Simulation summary

GGA-PBE run on orthorhombic BaAl2Ge2 (space group #62) finished: heat of formation = -0.41 eV/atom
r²SCAN run on tetragonal lithium tetraborate (space group #110) finished: electronic contribution to the dielectric constant = 2.51, frequency of the lowest-lying optical mode = 100 cm^-1, highest zone-centre phonon wavenumber with the longitudinal-optical (LO) correction = 1506 cm^-1, polar coupling factor 1/ε(∞) − 1/ε(0) = 0.236
r²SCAN run on CsIn4SbAs (space group I-4m2) finished: computed electronic band gap = 0.00 eV
PET-OMat-S+D3(BJ) (machine-learned potential) run on trigonal BeZnSeTe (space group #156) (remark: without LO-TO splitting) finished: highest Γ-point phonon frequency = 520 cm^-1
linear response in PBEsol run on Th3PbSb2 (space group P-3m1) finished: electron-phonon interaction constant λ = 0.27
r²SCAN run on rhombohedral PbSnBi2 (space group #166) finished: volume per atom = 32.6 Å³/atom
Stillinger-Weber (force field) run on cubic ordered Zn0.25Cd0.75Te (space group #215) finished: volume per atom = 32.5 Å³/atom
a learned potential, quasi-harmonic to first order, on a structure that the potential relaxed and DFT didn't run on cubic Na4MoRh6Sb6 (space group #229) finished: mean linear thermal expansivity at 300 K calculated with a machine-learned force field (MLFF) = 9.9 ×10⁻⁶ K⁻¹, average coefficient of linear thermal expansion between 300 and 1000 K from a machine-learned interatomic potential = 10.3 ×10⁻⁶ K⁻¹, Grüneisen parameter γ at 300 K (MLIP) = 1.52, thermal pressure coefficient at 300 K from a machine-learning potential = 3.19 MPa/K, linear thermal expansion coefficient along the a axis at 300 K from a machine-learning potential = 9.9 ×10⁻⁶ K⁻¹, linear thermal expansion coefficient along the b axis at 300 K from a machine-learned potential = 9.9 ×10⁻⁶ K⁻¹
GGA-PBE run on rhombohedral Nd2Mn4Ni13 (space group #160) finished: lattice constant a = 8.450 Å, lattice parameter c = 12.32 Å
r²SCAN+rVV10 run on tetragonal germanium diphosphide (space group #113) finished: magnetization M = 0.00 Bohr magnetons per atom
LDA run on rhombohedral ZnCu (space group #166) finished: volume per atom = 11.8 Å³/atom; vs expt.: ZnCu (Pm-3m): volume = 12.77 Å³/atom (diffraction)
r²SCAN+rVV10 run on monoclinic mercuric iodate (space group #14) finished: volume per atom = 15.2 Å³/atom; vs expt.: Hg(IO3)2 (P21): volume = 15.72 Å³/atom (diffraction)
r²SCAN+rVV10 run on IrTeI (space group P21/m) finished: heat of formation = -0.21 eV/atom
r²SCAN run on PdCuAu2 (space group P4/nmm) finished: crystallographic density Dx = 14.99 g/cc, ΔE vs. competing phases = 66 meV per atom, E_coh per atom = 3.74 eV/atom, density of states at the Fermi level = 0.30 per eV per atom
PBEsol+DMFT at 600 K with a fixed double counting, paramagnetic run on cubic ZrMnCoIr (space group #216), double counting: fixed, kelvin: 600 finished: paramagnetic DMFT band gap = 0.0 eV, largest long-time local moment (z component, paramagnetic DMFT) = 3.9 Bohr magnetons, largest instantaneous local magnetic moment along one axis from DMFT = 4.01 Bohr magnetons
GGA-PBEsol run on B1 rubidium chloride, at p = 2 GPa (remark: doubtful) finished: average linear thermal expansion coefficient at 300 K = 21.93 ×10⁻⁶ K⁻¹, thermodynamic Grüneisen parameter γth at 300 K = 1.364; vs expt.: RbCl (Fm-3m) at ambient pressure: linear thermal expansion coefficient = 36 10⁻⁶/K (300 K); RbCl (rocksalt, Fm-3m) at ambient pressure: Grüneisen parameter = 0 (low-temperature limit)
r²SCAN run on K2CuF5 (space group Pnma) finished: computed min. direct gap = 1.84 eV
GGA-PBE run on trigonal Ba4Bi2O9 (space group #150) finished: computed min. direct gap = 0.77 eV
HSE06+D3 run on monoclinic Sn(NH2)2F2 (space group #12) finished: computed electronic band gap = 4.82 eV
LDA run on rocksalt cesium fluoride, -3% isotropic strain within the (001) plane finished: volume per atom = 23.3 Å³/atom; vs expt.: unstrained CsF (Fm-3m): volume = 27.11 Å³/atom (diffraction)
GGA-PBE run on tetragonal NdMo2Si2C (space group #123), spin-unpolarized finished: shear modulus μ = 94 GPa, Young's modulus = 239 GPa
GGA-PBEsol run on orthorhombic LiSrPo3 (space group #63), wavelength: 633, thickness: 10 finished: a* (redness/greenness) = 20, color coordinate b* = 24, chroma C* = 31, solar absorptance of a flat surface = 42 %, daylight transmittance at a film thickness of 10 nm = 76 %, width of the hyperbolic energy window = 1.93 eV
GGA-PBE run on Sc2Al7 (space group C2/m) finished: crystallographic density Dx = 2.84 g/cc, E_coh per atom = 3.87 eV/atom, density of states at the Fermi level = 0.26 per eV per atom
GGA-PBEsol run on LiBGeO4 (space group I-4), at 6 GPa finished: lowest zone-center optical phonon frequency (negative if imaginary) = 237.7 cm^-1, mean phonon thermal conductivity κph at a temperature of 300 K = 24.25 W/m-K, κL perpendicular to c at 300 K = 24.05 W/m-K, c-axis lattice thermal conductivity at 300 K = 24.63 W/m-K, mean phonon thermal conductivity κph at 300 K, excluding phonon-isotope scattering = 25.22 W/m-K